Simulation summary

Experiment gives Cu3SbS4 (I-42m) a highest zone-centre phonon of 344 cm⁻¹ (film, Raman). Calculations on Cu3SbS4 [P-43m] with MACE-MPA-0 (machine-learned potential) (remark: without LO-TO splitting) yield a top optical phonon of 278 cm-1. Calculations on NiAs-type scandium monotelluride (-1.5% [11-20] uniaxial strain) with PBEsol yield a lowest optical phonon at the zone centre (negative if imaginary) of 119.9 cm⁻¹.